{"formula": "B2 CoAl", "case": "biaxially strained by -0.8% in the (001) plane", "xc": "DFT (PBEsol)", "resistivity from phonons at 300 K (in the basal plane) [μΩ cm]": 3.898, "resistivity from phonons at 300 K (along c) [μΩ cm]": 3.715, "electron-phonon coupling constant λ": 0.065, "electrons' mean free path at 300 K [nm]": 63.46, "experimental value": "unstrained CoAl (Pm-3m): resistivity 14 μΩ cm (295 K); unstrained CoAl (Pm-3m): resistivity 16.6 μΩ cm"}
{"formula": "Mo1 N2 Ta1", "sg": "No. 187", "xc": "DFT (PBEsol)", "remark": "doubtful", "resistivity from phonons at 300 K (in the basal plane) [μΩ cm]": 38.52, "resistivity from phonons at 300 K (along c) [μΩ cm]": 26.63, "electron-phonon coupling constant λ": 1.057}